Calculated properties

r2SCAN gives a single tungsten impurity atom in TaN (P-62m) (remark: it replaces Ta; with a chemical potential of -1.69 eV for the replaced atom) an enthalpy of solution from the pure element of 0.31 eV.

r2SCAN+rVV10 predicts that C6H6CdN8O4 (C2/c) has a pressure derivative of the band gap of -43.7 meV/GPa, a theoretical ∂Eg/∂(ln V) of 0.87 eV and a bulk modulus (K) of 19.9 GPa.

r2SCAN+rVV10 with HSE06 band edges gives ThCl4(001) (I41/amd) on SrTiO3(100) (Pm-3m) a barrier height for holes going from the film to the substrate of 0.306 eV and a barrier height for electrons going from the substrate to the film of 2.05 eV.

Boltzmann equation in PET-MAD, on a structure that the potential relaxed and DFT didn't predicts that LaAlB2O6 (R-3) (temperature: 300) has a mean phonon thermal conductivity κph at 300 K from the Peierls-Boltzmann equation with a learned interatomic potential of 3.03 W m⁻¹ K⁻¹, a lattice contribution to the thermal conductivity at 300 K, maximum over all directions (Boltzmann transport, machine-learnt potential) of 3.41 W m⁻¹ K⁻¹, a lowest principal lattice thermal conductivity (LTC) at 300 K from a phonon BTE calculation with a machine learning potential (MLP) of 2.28 W m⁻¹ K⁻¹, a ratio of maximum to minimum directional lattice thermal conductivity at 300 K from the Boltzmann transport equation with a machine learning interatomic potential of 1.49, a direction-averaged LTC in the isotopically pure limit at 300 K (MLP-based phonon BTE) of 3.07 W m⁻¹ K⁻¹ and a mean ratio of phonon linewidth to phonon frequency at 300 K from the Boltzmann equation with MLIP force constants of 4.19 %.

Boltzmann equation in r2SCAN predicts that BiPtS (P213) has an off-diagonal share of the lattice thermal conductivity at 300 K from r2SCAN Boltzmann transport of 4.44 % and a r2SCAN average phonon linewidth-to-frequency ratio at 300 K of 2.2 %.

r2SCAN gives MoMnPd4 (P4/mmm) an absolute value of eQV_zz/h at the manganese nucleus of 18.8 MHz and a maximum manganese nuclear quadrupole resonance (NQR) frequency of 5.64 MHz.

r2SCAN+rVV10 gives tolbachite (CuCl2) a K/G of 1.84, a longitudinal wave speed cL of 3.36 km/s, a transverse elastic wave velocity vt of 1.88 km/s, a vm of 2.10 km/s, a θ_Debye of 226 K and a minimum lattice thermal conductivity κ_min of 0.52 W m⁻¹ K⁻¹.

PBE0 predicts that rock salt RbH has a theoretical minimum direct band gap of 4.62 eV. Experimentally, it has an optical gap of 4.91 eV (at an unstated temperature, by optical transmission).

SevenNet-0+D3(BJ) (machine-learned potential) predicts that Al4GeHfO10 (Amm2) has a Voigt–Reuss–Hill shear modulus of 82.92 GPa, an isotropic Young's modulus in the Voigt–Reuss–Hill (VRH) scheme of 216.7 GPa, a ν_VRH of 0.307, a polycrystalline longitudinal sound velocity of 7.634 km/s, a S-wave velocity of the polycrystalline material of 4.030 km/s and a Debye temperature ΘD from the average sound velocity of 611.6 K.

SevenNet-l3i5 (machine-learned potential) predicts that ScNiGa (Imma) has an E_form of -0.6 eV per atom.

r2SCAN+rVV10 gives In2O3–SnO2–ZnO glass (41.8 mol% In2O3, 44 mol% SnO2, 14.2 mol% ZnO) (remark: a learned potential made the glass; this method failed its lab check; its conductivities tend to be low) an Allen-Feldman thermal conductivity at 100 K of 0.455 W m⁻¹ K⁻¹, an Allen-Feldman thermal conductivity at 150 K of 0.595 W m⁻¹ K⁻¹, an Allen-Feldman thermal conductivity at 200 K of 0.692 W m⁻¹ K⁻¹, an Allen-Feldman thermal conductivity at 250 K of 0.758 W m⁻¹ K⁻¹, an Allen-Feldman thermal conductivity at 400 K of 0.859 W m⁻¹ K⁻¹ and an Allen-Feldman thermal conductivity at 500 K of 0.889 W m⁻¹ K⁻¹.

r2SCAN gives NdSeS (P21/c) (remark: 4f levels left out) a theoretical E_gap of 0.0 eV.

HSE06 + spin-orbit coupling predicts that free carriers (electrons) in Cd2SnGeAs4 (I-4) has a Seebeck coefficient at 600 K and a carrier concentration of 1e+18 cm⁻³ of -184 uV/K and a Seebeck coefficient at 600 K and a carrier concentration of 1e+19 cm⁻³ of -70 uV/K.

r2SCAN predicts that a neutral Sr vacancy (site 2 of 2) in Sr3CaF8 (I4/mmm) (48-atom cell, from the pure elements) has a defect formation enthalpy ΔHf of 15.1 eV.

HSE06 + spin-orbit coupling predicts that holes in ullmannite-type IrSbSe has a max. power factor/τ (T = 300 K) of 16 ×10¹⁰ W/(m K² s), a max. power factor/τ (T = 600 K) of 43 ×10¹⁰ W/(m K² s) and a max. power factor/τ (T = 900 K) of 61 ×10¹⁰ W/(m K² s).

r2SCAN gives TaWMoMn (F-43m) a total DOS at the Fermi energy calculated with SOC of 0.16 per eV per atom.

r2SCAN predicts that Co8IrS8 (Fm-3m) has a logarithmic volume derivative of the magnetic moment of 20.3 and a bulk modulus (K) of 122 GPa.

r2SCAN with the coupling to phonons predicts that HfZrN2 (I41/amd) has an electronic specific heat coefficient γ calculated with r2SCAN of 5.27 mJ/(mol K²).

r2SCAN+rVV10 predicts that CoPt(101) (P4/mmm)/Mg2Si(111) (Fm-3m) has a shortest film–substrate distance of 2.47 Å and a potential step due to the interface dipole of 2.27 eV.

r2SCAN gives Pd3Au2Al2 (C2/m) a Pd 4d projected DOS at the Fermi level (states/eV per Pd atom) of 0.23, an Au 5d projected DOS at the Fermi level (states/eV per Au atom) of 0.075 and an Al 3p projected DOS at the Fermi level (states/eV per Al atom) of 0.32.

r2SCAN gives La6Ru2IrAu (R3) a bare Drude plasma energy of 2.15 eV, a minimum unscreened plasma energy over polarizations of 2.02 eV, a lowest plasmon energy of 10.48 eV, an αs (opaque sample) of 45 %, a T_vis of a 10 nm film of 23 % and a width of the hyperbolic frequency range of 0.00 eV.

HSE06 predicts that TlBa2Cr2F11 (I4/mmm) has a size of the largest magnetic moment inside any chromium atomic sphere of 2.40 μB.

r2SCAN predicts that Ta2Pt (Fmmm) has a Vzz(Ta) of 3.28 ×10²¹ V/m², an absolute value of eQV_zz/h at the tantalum nucleus of 251 MHz and a maximum tantalum nuclear quadrupole resonance (NQR) frequency of 51.6 MHz.

r2SCAN + spin-orbit coupling gives BiSb3Te3S3 (Cm) (remark: The undoped crystal's own electrons and holes change the coefficient by 10 μV/K or more up to 10¹⁸ per cm³ at 300 K, up to 10¹⁹ at 600 K and up to 10¹⁹ at 900 K, and the second set's often at heavier doping and lower temperature too. Those values, of which some even have their sign reversed, hang on the gap, and on giving electrons and holes the same relaxation time. r2SCAN usually makes a gap too narrow. HSE06 gives these bands a gap of 0.27 eV) an undoped electrical conductivity over relaxation time along the third principal axis at 300 K of 0.018 ×10¹⁸ per Ω m s, an undoped electrical conductivity over relaxation time along the third principal axis at 600 K of 0.16 ×10¹⁸ per Ω m s and an undoped electrical conductivity over relaxation time along the third principal axis at 900 K of 0.48 ×10¹⁸ per Ω m s.

r2SCAN gives tetragonal CsHF2 a hole effective mass mh* in the (001) plane of 5.1 m_e and a mh* along c of 5.4 m_e.

HSE06 gives a neutral V_Sc center (10-fold site) in Sc2BiO (P4/nmm) (32 atoms per supercell) a density of states within about 0.4 eV of the Fermi energy of 0.325 states/eV per atom.

r2SCAN gives Nb2V4W3 (P-3m1) a V/N of 15 Å^3/atom.

r2SCAN predicts that Mg6InSn (P4/mmm) (remark: metallic, and in good metals electrons carry most of the heat) has an electronic part of the thermal conductivity at 300 K derived from the electrical resistivity via the W–F law of 92 W m⁻¹ K⁻¹, a K/G of 1.81, a longitudinal wave speed cL of 4.77 km/s, a transverse elastic wave velocity vt of 2.69 km/s, a vm of 2.99 km/s, a θ_Debye of 317 K and a minimum lattice thermal conductivity κ_min of 0.72 W m⁻¹ K⁻¹.

r2SCAN predicts that Pd6AgAu (C2/m) has a Drude plasma energy ħΩ_p of 4.45 eV, a square root of the mean-square Fermi velocity of 3.43 ×10⁵ m/s, a ρλ of 11.6 ×10⁻¹⁶ Ω m², a smallest principal plasma frequency of 4.02 eV, an ωp,max of 4.68 eV and a resistivity–mean free path product along the best axis of 10.6 ×10⁻¹⁶ Ω m².

r2SCAN+rVV10 predicts that Mn2GeSe4 (I-42m) (at 600 K) has an upper cut-off frequency enclosing 50% of the integrated spectral thermal conductivity κ(ω) for 100 nm grains of 37 1/cm and an upper cut-off frequency enclosing 90% of the integrated spectral thermal conductivity κ(ω) for 100 nm grains of 86 1/cm.

r2SCAN predicts that Ti16Ga8Ge16Si8H (Pmm2) (spin-unpolarized) has a V/N of 15 Å^3/atom.

r2SCAN gives Hf3SiO8 (I-42m) a hole effective mass mh* in the (001) plane of 2.8 m_e and a mh* along c of 3.1 m_e.